First-principles data

With DFT (r2SCAN), we obtain for Eu2ClF3 (P-4m2) a V/N of 19.2 Å³ per atom.
Calculations on Na2NpGeO6 (P42/m) with DFT (r2SCAN) yield a V/N of 13.8 Å³ per atom.
Calculations on Cs2NaAsO4 (P21/m) with DFT (r2SCAN) yield a V/N of 19.3 Å³ per atom. When it is measured, the volume is 19.27 Å³/atom (diffraction).
Calculations on BiTeSe (C2/m) with r²SCAN+rVV10 yield a V/N of 32.9 Å³ per atom.
Calculations on BaSrScSbO6 (R3) with hybrid DFT (HSE06) yield a V/N of 13.5 Å³ per atom.
With PET-MAD-S 1.6 (machine-learned potential), we obtain for ScAl3N4 (Pm) a V/N of 11.3 Å³ per atom.
With DFT (r2SCAN), we obtain for La2SnO5 (P21/c) a V/N of 15.5 Å³ per atom.
Calculations on BaAu2BiSb (P21/m) with DFT (r2SCAN) yield a V/N of 27.7 Å³ per atom.
Calculations on V3Cr3B8 (Pmm2) with DFT (r2SCAN) yield a V/N of 8.2 Å³ per atom.
Calculations on Ba2CrOsO6 (Fm-3m) with DFT (r2SCAN) yield a V/N of 12.7 Å³ per atom.
With DFT (r2SCAN), we obtain for Ho2Rh3Si5 (Ibam) a V/N of 16.2 Å³ per atom.
With BLYP, we obtain for InGaAl2P4 (I-4) a V/N of 23.0 Å³ per atom.
With DFT (r2SCAN), we obtain for SrZn2Al2Ge2 (R-3m) a V/N of 20.1 Å³ per atom.
Calculations on Sr2Zn4Ga3Sn (P-4m2) (at 4 GPa) with DFT (PBEsol) yield a V/N of 19.5 Å³ per atom.
Calculations on Pd6AlIn (Fm-3m) (1 + 1 superlattice) with DFT (PBEsol) yield a V/N of 15.0 Å³ per atom.
Calculations on Rb2TcCl2F4 (C2/m) with DFT (r2SCAN) yield a V/N of 21.2 Å³ per atom.
With mBEEF, we obtain for VIrSi (F-43m) a V/N of 15.3 Å³ per atom.
With r²SCAN+rVV10, we obtain for Ca2Sn5Te8 (P4/mmm) a V/N of 32.5 Å³ per atom.
Calculations on Rb2KOsO4 (I4/mmm) with DFT (r2SCAN) yield a V/N of 19.3 Å³ per atom.
Calculations on Si3Ge5O16 (P1) with DFT (PBEsol) yield a V/N of 12.6 Å³ per atom.
Calculations on SmCrTeO6 (P-31c) with r²SCAN+U yield a V/N of 12.7 Å³ per atom.
With DFT (PBEsol), we obtain for Sr2Cd3O5 (Immm) a V/N of 15.0 Å³ per atom.
Calculations on La2GaAlN4 (Pbca) with DFT (r2SCAN) yield a V/N of 14.5 Å³ per atom.
With r²SCAN+rVV10, we obtain for KNbI3Cl3 (R3m) a V/N of 38.6 Å³ per atom.